Calculated properties

DFT-PBEsol run on cesium potassium sulfide (CsK3S2) [Fmmm, No. 69] finished: atomic volume = 35.4 Å³/atom
DFT-PBEsol run on GePb2SiC3Sn [P1] finished: atomic volume = 17.9 Å³/atom
MS-PBEl run on Ti2WAl [P4/mmm] finished: atomic volume = 16.2 Å³/atom
r²SCAN+rVV10 run on potassium copper phosphide (K3Cu3P2) [R-3m, No. 166] finished: atomic volume = 22.6 Å³/atom [measured: volume 23.53 Å³/atom (diffraction)]
DFT-PBEsol run on AlS [Pnnm] finished: atomic volume = 22.6 Å³/atom
DFT (r2SCAN) run on NaTa3O5F [Immm] finished: atomic volume = 11.8 Å³/atom
AM05 run on lithium tantalum niobium oxide (Li2TaNbO6) [Amm2, No. 38] finished: atomic volume = 14.3 Å³/atom
SCAN run on cadmium zinc sulfide (Cd3ZnS4) [R-3m, No. 166], P = 4 GPa finished: atomic volume = 18.4 Å³/atom